Computed values

| Compound | Space group | System | Functional | Result | expt. |
|---|---|---|---|---|---|
| SrVO₃ | P2₁/m | Vac_V[0] defect, V-rich | r2SCAN+U | change in net magnetic moment -5 μ_B | - |
| IrPtZnGa | F4̄3m | - | r2SCAN meta-GGA | reflectance at 450 nm 48 %; reflectance at 550 nm 48 %; reflectance at 633 nm 51 %; reflectance at 650 nm 52 % | - |
| C7H7CeN2O8 | P-1 | - | r2SCAN+rVV10 shifted to the HSE06 gap | long-wavelength limit of the optical refractive index n_∞ 1.75; electronic dielectric constant 3.05; refractive index at 589 nm 1.96; zero-frequency electronic birefringence Δn(0) 0.294; birefringence at 589 nm 0.726; photon energy at which the direct absorption coefficient reaches 1 μm⁻¹ 2.26 eV | - |
| LaP₃O₉·3H₂O | P6̄ | - | r2SCAN meta-GGA | average QTAIM atomic volume of La 17.5 Å^3; average QTAIM atomic volume of H 2.1 Å^3; average QTAIM atomic volume of P 2.9 Å^3; average QTAIM atomic volume of O 16.3 Å^3 | - |
| Sc₂Ge | Pnma | - | r2SCAN meta-GGA | calculated VBM–CBM gap 0.00 eV | - |
| C₁₀H₆O₆ | C2/c | - | r2SCAN+rVV10 | V/N 9.6 Å³/atom | volume = 10.47 Å³/atom (296 K, diffraction) |
| Y₄MnOS₆ | P6₃mc | - | r2SCAN and HSE06 | largest longitudinal component of the piezoelectric stress tensor in any direction 0.58 C/m²; piezoelectric coefficient d_33 maximized over crystal orientation 8.8 pC/N; largest shear piezoelectric strain coefficient 22.2 pC/N; hydrostatic piezoelectric strain coefficient (magnitude) 1.2 pC/N; longitudinal piezoelectric g constant maximised over direction 45.7 mV m/N; maximum k_t² 1.5 % | - |
| BaNi2(AsO4)2 | R-3 | - | HSE06 hybrid DFT | electronic dielectric constant 3.33; refr. index 1.83; double refraction 0.056; reflectance R (hν < E_g) 0.085; electronic contribution to the polarizability 17.6 Å³ per formula unit | - |
| Cu3H2 | R-3c | - | r2SCAN meta-GGA | bulk modulus 150 GPa | - |
| Pm-3m BaNbO3(100) on F-43m InP(100), fit 2 | - | - | r2SCAN+rVV10 | shortest interfacial contact distance 2.27 Å; interface dipole Δ -1.35 eV | - |
| CuInTiSe₂S | Cmcm | - | r2SCAN meta-GGA | reflectance dip wavelength 420 nm; R_min at the reflectivity dip 34 % | - |
| La₂AgIn | P4/mmm | - | r2SCAN meta-GGA | C11 63.4 GPa; C12 41.3 GPa; C13 47.5 GPa; C33 67.9 GPa; C44 26.7 GPa; C66 30.1 GPa | - |